* TaCoCa2O6 in P2_1/m, monoclinic: harmonic phonons (r2SCAN, with PBEsol+U's Born charges) minimum optical phonon frequency at q = 0 (r2SCAN, imaginary given as negative) -124 1/cm, frequency of the top phonon branch at Γ at the r2SCAN level, ignoring LO-TO splitting 881 1/cm, ω_min at cell-doubling q-points (r2SCAN, negative if imaginary) -122 1/cm, max. imag. phonon freq. (r2SCAN, listed as negative, 0 if none) -124 1/cm, highest r2SCAN phonon frequency 881 1/cm
* Al4Si3O12 in I-42d, tetragonal: r2SCAN, harmonic minimum optical phonon frequency at q = 0 (r2SCAN, imaginary given as negative) 193 1/cm, frequency of the top phonon branch at Γ at the r2SCAN level, ignoring LO-TO splitting 1015 1/cm, ω_min at cell-doubling q-points (r2SCAN, negative if imaginary) 114 1/cm, max. imag. phonon freq. (r2SCAN, listed as negative, 0 if none) 0 1/cm, highest r2SCAN phonon frequency 1074 1/cm, first moment of the normalized r2SCAN phonon density of states 535 1/cm
* magnesium metasilicate (MgSiO3) in R32, rhombohedral: r2SCAN, harmonic minimum optical phonon frequency at q = 0 (r2SCAN, imaginary given as negative) 231 1/cm, frequency of the top phonon branch at Γ at the r2SCAN level, ignoring LO-TO splitting 842 1/cm, ω_min at cell-doubling q-points (r2SCAN, negative if imaginary) 186 1/cm, max. imag. phonon freq. (r2SCAN, listed as negative, 0 if none) 0 1/cm, highest r2SCAN phonon frequency 916 1/cm, first moment of the normalized r2SCAN phonon density of states 500 1/cm; vs experimental value: MgSiO3 (R-3): highest zone-centre phonon = 802 cm⁻¹ (powder, 293 K, Raman spectroscopy)
* ruthenium disulphide (RuS2) in Pnnm, orthorhombic: r2SCAN, harmonic minimum optical phonon frequency at q = 0 (r2SCAN, imaginary given as negative) 162 1/cm, frequency of the top phonon branch at Γ at the r2SCAN level, ignoring LO-TO splitting 471 1/cm, ω_min at cell-doubling q-points (r2SCAN, negative if imaginary) 109 1/cm, max. imag. phonon freq. (r2SCAN, listed as negative, 0 if none) 0 1/cm, highest r2SCAN phonon frequency 471 1/cm, first moment of the normalized r2SCAN phonon density of states 300 1/cm
* Ga2CuAgTe2S2 in C2, monoclinic: r2SCAN+rVV10, harmonic minimum optical phonon frequency at q = 0 (r2SCAN, imaginary given as negative) 29 1/cm, frequency of the top phonon branch at Γ at the r2SCAN level, ignoring LO-TO splitting 322 1/cm, ω_min at cell-doubling q-points (r2SCAN, negative if imaginary) 30 1/cm, max. imag. phonon freq. (r2SCAN, listed as negative, 0 if none) 0 1/cm, highest r2SCAN phonon frequency 338 1/cm, first moment of the normalized r2SCAN phonon density of states 159 1/cm
* ZrHf3O8 in P-42m, tetragonal: r2SCAN, harmonic minimum optical phonon frequency at q = 0 (r2SCAN, imaginary given as negative) 65 1/cm, frequency of the top phonon branch at Γ at the r2SCAN level, ignoring LO-TO splitting 729 1/cm, ω_min at cell-doubling q-points (r2SCAN, negative if imaginary) 28 1/cm, max. imag. phonon freq. (r2SCAN, listed as negative, 0 if none) 0 1/cm, highest r2SCAN phonon frequency 733 1/cm, first moment of the normalized r2SCAN phonon density of states 360 1/cm
* Be3In2Te4 in I-4m2: r2SCAN, harmonic minimum optical phonon frequency at q = 0 (r2SCAN, imaginary given as negative) 42 1/cm, frequency of the top phonon branch at Γ at the r2SCAN level, ignoring LO-TO splitting 513 1/cm, ω_min at cell-doubling q-points (r2SCAN, negative if imaginary) 19 1/cm, max. imag. phonon freq. (r2SCAN, listed as negative, 0 if none) 0 1/cm, r2SCAN phonon cutoff frequency ω_max 513 1/cm, first moment of the normalized r2SCAN phonon density of states 208 1/cm
* ScNbO4 in I41md: r2SCAN, harmonic minimum optical phonon frequency at q = 0 (r2SCAN, imaginary given as negative) 85 1/cm, frequency of the top phonon branch at Γ at the r2SCAN level, ignoring LO-TO splitting 822 1/cm, ω_min at cell-doubling q-points (r2SCAN, negative if imaginary) -32 1/cm, max. imag. phonon freq. (r2SCAN, listed as negative, 0 if none) -32 1/cm, highest r2SCAN phonon frequency 835 1/cm
* AlYB2O6 in C2/c, monoclinic: r2SCAN, harmonic minimum optical phonon frequency at q = 0 (r2SCAN, imaginary given as negative) 106 1/cm, frequency of the top phonon branch at Γ at the r2SCAN level, ignoring LO-TO splitting 1090 1/cm, ω_min at cell-doubling q-points (r2SCAN, negative if imaginary) 100 1/cm, max. imag. phonon freq. (r2SCAN, listed as negative, 0 if none) 0 1/cm, highest r2SCAN phonon frequency 1230 1/cm, first moment of the normalized r2SCAN phonon density of states 552 1/cm